Calculated properties

When CuNi$_{4}$O$_{5}$ (No. 12) is calculated with r²SCAN+rVV10, the volume is 9 Å^3/atom.
We ran PBEsol on rutile SnO2 (P42/mnm) (+0.75% biaxial strain in the (001) plane) and found that its volume is 12 Å^3/atom. Measurements on unstrained SnO2 (P42/mnm) find a volume of 11.92 Å³/atom (diffraction).
When Ga3NAs2 (I-4m2) is calculated with PBE, the volume is 19 Å^3/atom.
When Na$_{2}$CoTcO$_{4}$ (No. 10) is calculated with r²SCAN+U, the volume is 11 Å^3/atom.